{"compound": "cubic Laves phase Pt₂Gd", "method": "BEEF-vdW, with its ensemble's spread", "E_form [eV/atom]": -1.07, "expt.": "formation enthalpy = -299.9 kJ/mol (powder, direct synthesis calorimetry)"}
{"compound": "InSn3Sb", "space_group": "Cm", "method": "r2SCAN+rVV10", "E_form [eV/atom]": -0.05}
{"compound": "Be₇Cr", "space_group": "Fm3̄m", "method": "DFT-r2SCAN", "E_form [eV/atom]": 0.08}
{"compound": "Ga₃In₄Sb₃As₄", "space_group": "R3m", "method": "GAM", "E_form [eV/atom]": -0.11}